DFT (r2SCAN) gives orthorhombic K2 Ni1 P2 [Pnma] a density of 2.62 g cm⁻³, an energy relative to competing phases of 12 meV atom⁻¹ and a cohesive energy of 3.20 eV atom⁻¹. r2SCAN+rVV10 predicts that rhombohedral F10 Pb3 Sr2 [R-3m] has an energy relative to competing phases of 9 meV atom⁻¹. r2SCAN+U predicts that rhombohedral As1 Li1 Mn2 O6 [R3] has a magnetic moment of 0.80 μB per atom. DFT (PBEsol) predicts that rhombohedral C2 V1 Zr1 [R-3m] has a ΔHf of -0.63 eV atom⁻¹. When Cs2SnCl6 (K2PtCl6 type (J1_1), Fm-3m) at ambient pressure is measured, a = 10.37 Å. DFT (PBEsol) predicts that vacancy-ordered double perovskite cesium hexachlorostannate(IV) (under an applied pressure of 6 GPa) has a lattice parameter a of 9.565 Å, a density of 4.534 g cm⁻³, a ⟨dNN⟩ of 2.633 Å, a shortest Cl–neighbor distance in the first coordination shell of 2.419 Å, a maximum distance from Cl to its first-shell neighbors of 2.419 Å and a relative volume variation of -21.00 %. DFT (r2SCAN) gives Fe9Co4Si3 [Fm-3m] a maximum local magnetic moment of 3.08 μ_B, a μ0M of 1.81 T, an unsigned degree of spin polarisation at EF of 44 % and an energy of the lowest non-ferromagnetic order relative to the ferromagnetic state of 43 meV per magnetic atom. DFT (r2SCAN) gives rhombohedral Ba1 Mg1 Se5 Sr3 [R3m] a volume of 29.7 Å^3/atom. PET-OMat-S+D3(BJ) (machine-learned potential) predicts that a sheet of Ga2TeSe [P63mc] (2 layers) has an energy of cleavage of 0.31 J m⁻². DFT (r2SCAN) predicts that tetragonal Cu1 La1 Nb2 O7 [P4/mmm] has a magnetic moment of 0.00 μB per atom. As measured, Li3BN2 (α, tetragonal, P42212) has a density of 1.75 g/cm³ (experimental density). DFT (r2SCAN) gives monoclinic Li3BN2 (lithium nitridoborate) [C2/m] a density of 1.80 g cm⁻³, an energy relative to competing phases of 32 meV atom⁻¹ and a cohesive energy of 4.34 eV atom⁻¹. DFT (PBEsol) gives cubic B4 N1 P3 [P-43m] a harmonic average of the effective mass of holes over crystal directions of 0.268 mₑ, a polycrystalline shear modulus in the Voigt-Reuss-Hill approximation of 184.4 GPa, an E_Hill of 421.0 GPa, a frequency of the highest optical mode at Γ in the computed cell of 869.4 1/cm, an excess enthalpy over a mechanical mixture of F-43m BP and F-43m BN of 341.3 meV atom⁻¹ and a ν_VRH of 0.142. hybrid DFT (HSE06) predicts that trigonal Cl6 Mg2 Sn1 [P-31m] has a calculated Eg^dir of 4.12 eV. Experimentally, Ag3PS4 (Pmn21) has a band gap of 2.43 eV (powder, diffuse reflectance). r2SCAN+D4 gives hexagonal Ag3PS4 (silver tetrathiophosphate) [P6_3mc] a calculated band gap of 1.37 eV. r2SCAN+D4 gives monoclinic I3 S1 Sb1 Te4 [P2_1/m] a density of 5.31 g cm⁻³ and an energy relative to competing phases of 7 meV atom⁻¹. r2SCAN+rVV10 gives tetragonal Al2 Ba1 Zn2 [I4/mmm] a density of 4.88 g cm⁻³, an energy relative to competing phases of 3 meV atom⁻¹, a cohesive energy of 2.90 eV atom⁻¹ and a DOS at the Fermi level of 0.39 per eV per atom. PBE+D3(BJ) gives a nanosheet of monoclinic Hf1 S1 Se1 [P2_1/m] (3 layers thick) an energy of cleavage of 0.42 J m⁻². r2SCAN+U gives monoclinic Co2 Li1 O8 P2 [C2] a density of 3.04 g cm⁻³ and an energy relative to competing phases of 52 meV atom⁻¹. an independent-particle absorption spectrum (r2SCAN+rVV10, shifted to HSE06's gap) gives rhombohedral MgAl2S4 (magnesium thioaluminate) [R-3m] a birefringence at 589 nm of 0.066, a real part of the complex refractive index at 589 nm of 2.25 and a calculated optical absorption edge minus bandgap of 1.23 eV. DFT (r2SCAN) predicts that Al2VO4 [P4122] has a magnetic moment of 0.00 μB per atom. DFT (PBEsol) gives rhombohedral Mg1 O2 Zn1 [R3m] (biaxially strained by -0.75% in the (0001) plane) a lattice parameter a of 3.207 Å, a c-axis length of 15.78 Å, a density of 4.314 g cm⁻³, a ⟨dNN⟩ of 1.962 Å, a shortest Zn–neighbor distance in the first coordination shell of 1.964 Å and a maximum distance from Zn to its first-shell neighbors of 1.977 Å. DFT (r2SCAN) gives tetragonal Ge1 P1 Zr1 [P4/nmm] a density of 6.00 g cm⁻³, a cohesive energy of 5.17 eV atom⁻¹ and a DOS at the Fermi level of 0.301 per eV per atom. DFT (PBEsol) gives the (11-20) surface of PbHgS2 [R3m] (8.2 Å film) a calculated direct band gap of 1.554 eV. Measurements on Co2TiAl (Fm-3m) find a formation enthalpy of -0.57 eV/atom (powder, 298 K, high-temperature direct synthesis calorimetry). DFT (r2SCAN) gives L21 Co2TiAl a ΔHf of -0.60 eV atom⁻¹. SCAN predicts that tetragonal In1 N2 Sc1 [P4/mmm] (remark: doubtful) has a harmonic average of the effective mass of holes over crystal directions of 0.525 mₑ. hybrid DFT (HSE06) predicts that cubic Am1 Ca1 H6 Li2 [Fm-3m] has a ΔHf of -0.51 eV atom⁻¹. DFT (PBE) predicts that cubic Ga1 Nb4 Se4 Te4 [F-43m] has a calculated band gap of 0.00 eV. DFT (PBEsol) gives orthorhombic NiB (nickel monoboride) [Cmcm] (biaxially strained by -2.4% in the (100) plane) a DOS within ~0.2 eV of EF of 0.296 states/eV per atom, an average Fermi velocity of 4.306 10⁵ m/s, a direction-averaged ωp of 4.783 eV, a ρ0λ averaged over transport directions of 11.26 10⁻¹⁶ Ω m², a strain energy Es of 11.98 meV atom⁻¹ and a mean in-plane stress σ∥ (positive = tensile) of -10.77 GPa. DFT (PBE) predicts that Hf2CoCu [Fm-3m] has a density of 12.15 g cm⁻³, an energy relative to competing phases of 39 meV atom⁻¹, a cohesive energy of 5.58 eV atom⁻¹ and a DOS at the Fermi level of 0.75 per eV per atom. r2SCAN+rVV10 gives tetragonal Mg1 Pb1 Te4 Tl2 [I-42m] a density of 7.29 g cm⁻³, an energy relative to competing phases of 93 meV atom⁻¹ and a cohesive energy of 2.89 eV atom⁻¹. GLLB-SC gives CaCN2 [R-3m] a calculated band gap of 6.67 eV. r2SCAN+rVV10 gives rhombohedral Bi1 Cs1 S2 [R-3m] a dn_avg/dP of 9.63 10⁻³ per GPa, a maximum stress-optic constant C of 51.81 per TPa, a max. AOFM for longitudinal acoustic waves of 28.3 10⁻¹⁵ s³/kg and a max. Brillouin FOM (n⁷p²/ρv) of 800.4 10⁻⁹ m² s/kg. DFT (r2SCAN) gives orthorhombic Ba2 Cr1 S4 [Cmcm] a maximum local magnetic moment of 1.77 μ_B, a μ0M of 0.11 T and an energy of the lowest non-ferromagnetic order relative to the ferromagnetic state of 0.0 meV per magnetic atom.